First-principles data

compound, symmetry, case, method, remark, result, measured
Ga4SeS3, P3m1, "neutral Ga-on-Se antisite, under -0.8% of biaxial strain in the (0001) plane, 32-atom cell", rev-vdW-DF2, doubtful, net spin moment of the cell 0.110 μB; largest spin moment on one atom 0.011 μB, -
AlCuSiSe4, I-4, -, HSE06+D3, -, calculated band gap 3.08 eV, -
LiCs2AsO4, Cmc21, -, r2SCAN+rVV10, -, volume 18.3 Å³ per atom, volume 18.69 Å³/atom (diffraction)
CuInSSe, R3m, "(11-20) surface, 4.0 Å film", GGA-PBE, -, calculated band gap 1.38 eV, "bulk CuInSSe (I-42d): band gap 1.25 eV (powder, diffuse reflectance)"
FeSr2O3F, P4/nmm, -, r2SCAN+U+rVV10, -, volume 13.9 Å³ per atom, "volume 14.05 Å³/atom (293 K, diffraction)"
Au2Mn, I4/mmm, "double counting: fixed, kelvin: 600", "PBEsol+DMFT at 600 K with a fixed double counting, paramagnetic", -, paramagnet's gap by DMFT 0.0 eV; paramagnet's largest lasting local moment along one axis by DMFT 3.9 μB; largest instantaneous local moment along one axis by DMFT 4.00 μB, -
L21 MnIr2Si, -, -, GGA-PBE, -, calculated band gap 0.00 eV, -
AlMn4V2As, P4/mmm, "double counting: fixed, kelvin: 600", PBEsol+DMFT at 600 K with a fixed double counting, -, "magnetic ions' share of the states at the poorer edge of the gap by DMFT, taken as 0 if there is no gap or a wide band sets it 0.0 %", -
Al2MgO4 spinel, -, "uniaxial [001] strain of -3%, laterally clamped", LAK, -, mean electron effective mass 0.40 electron masses, -
HfTaTi2N4, I-4m2, -, GGA-PBEsol, without LO-TO splitting, highest zone-center phonon frequency 593 cm⁻¹, -
blue gold (In2Au), -, (111)-plane biaxial strain: +3%, GGA-PBE, -, volume 25.9 Å³ per atom, unstrained In2Au (Fm-3m): volume 22.91 Å³/atom (diffraction)
AlCuAg, P3m1, -, GGA-PBEsol, -, "resistivity times mean free path, ρλ (mean over directions) 9.029 10⁻¹⁶ Ω m²; resistivity times mean free path, ρλ (in the basal plane) 8.984 10⁻¹⁶ Ω m²; resistivity times mean free path, ρλ (along c) 9.120 10⁻¹⁶ Ω m²; Poisson's ratio (Hill average) 0.353; longitudinal speed of sound in a polycrystal 4.789 km/s; transverse speed of sound in a polycrystal 2.283 km/s", -
In(OH)3, Cc, -, r²SCAN, -, volume 8.7 Å³ per atom, -
SnPbI6, R3, "ultrathin sheet, 1-layer", rev-vdW-DF2, -, cleavage energy 0.23 J/m², -
NiAs-type PtSn, P63/mmc, -, DFT-LDA, without LO-TO splitting, highest zone-center phonon frequency 197 cm⁻¹, -
ScMg3LiO5, R3m, -, HSE, -, calculated least direct gap 4.70 eV, -